DFT results

- rock-salt TiN in Fm-3m, at 3 GPa: DFT-PBE density of states within about 0.2 eV of the Fermi energy 0.420 states/eV per atom, Fermi velocity averaged over the Fermi surface 7.065 10⁵ m/s
- TlSr<sub>2</sub>N in No. 63: rev-vdW-DF2 mean atomic volume 26.0 Å3/atom
- NiO<sub>2</sub>H in No. 15: r2SCAN+U magnetic moment per atom 0.25 μB/atom
- ReW<sub>2</sub>S<sub>6</sub> in No. 8, atomically thin sheet, layer count 1: optB88-vdW energy of cleavage 0.52 J/m2
- Co<sub>8</sub>H in No. 225, double counting: fixed, kelvin: 600: PBEsol+DMFT at 600 K with a fixed double counting magnetic-ion PDOS normalized to the total DOS at the poorer DMFT gap edge (0 when the gap is absent or determined by a wide band) 0.0 %
- half-Heusler NiLuSb in No. 216: DFT-PBEsol a-axis length 6.184 Å, volumetric mass density 9.983 g/cm³, average distance from each atom to its closest neighbor 2.678 Å, average bond length from Lu to its 4 closest atoms 2.678 Å [measured: a = 6.226 Å (295 K, powder X-ray diffraction)]
- K2PdF4 in C2/m: rev-vdW-DF2 magnetic moment per atom 0.00 μB/atom
- Sc<sub>4</sub>Se<sub>3</sub>N in No. 221: DFT-PBEsol density of states within about 0.4 eV of the Fermi energy 0.440 states/eV per atom, highest Gamma-point phonon wavenumber of the calculated cell 322.8 cm⁻¹
- MnNbBr6 in P-31m: r2SCAN+U+rVV10 volumetric mass density 4.41 g/cm³
- (11-20) Nb<sub>2</sub>Hf surface in No. 164, 9.4 Å slab: DFT-PBEsol average distance from each atom to its closest neighbor 2.734 Å, separation of the film's two opposite outermost atomic planes 7.107 Å, minimum interatomic distance 2.660 Å
- Sn<sub>2</sub>AgPd in No. 164: DFT-PBEsol frequency of the lowest Γ-point optical mode (negative values denote imaginary frequencies) 91.79 cm⁻¹, basal-plane resistivity due to electron-phonon scattering at 300 K 10.05 μΩ·cm, 300 K lattice-scattering resistivity along c 16.49 μΩ·cm, electron-phonon coupling parameter 0.443, conduction-electron mean free path at 300 K 9.840 nm
- TaKS<sub>2</sub> in No. 166, wavelength: 633, thickness: 10: DFT-r2SCAN CIELAB chroma 25, solar-weighted absorptance of a planar surface 53 %, light transmittance τ<sub>v</sub> of a layer of thickness 10 nm under daylight illumination 83 %, width of the energy window where the principal components of Re ε differ in sign 1.43 eV, polarization contrast in reflectance at 633 nm 38 points
- RuMo in R-3m: RPBE mean atomic volume 15.1 Å3/atom
- Pr3Zr2Sb3 in P4/mmm: r2SCAN+rVV10 (remark: 4f moments left out) magnetic moment per atom 0.00 μB/atom
- Co<sub>2</sub>Y<sub>2</sub>I in No. 166: DFT-r2SCAN mean atomic volume 23.7 Å3/atom
- ordered KO<sub>3</sub>Br<sub>0.5</sub>Cl<sub>0.5</sub> in No. 160: SevenNet-0 (machine-learned potential) stiffness matrix element C44 4.07 GPa, highest Gamma-point phonon wavenumber of the calculated cell 861.1 cm⁻¹, energy relative to the composition-weighted average of KO<sub>3</sub>Br and KO<sub>3</sub>Cl in their R3m forms 4.984 meV/atom, polycrystalline Poisson's ratio ν (Hill average) 0.347, longitudinal acoustic velocity (polycrystalline average) 2.694 km s⁻¹, v<sub>t</sub> (polycrystal) 1.304 km s⁻¹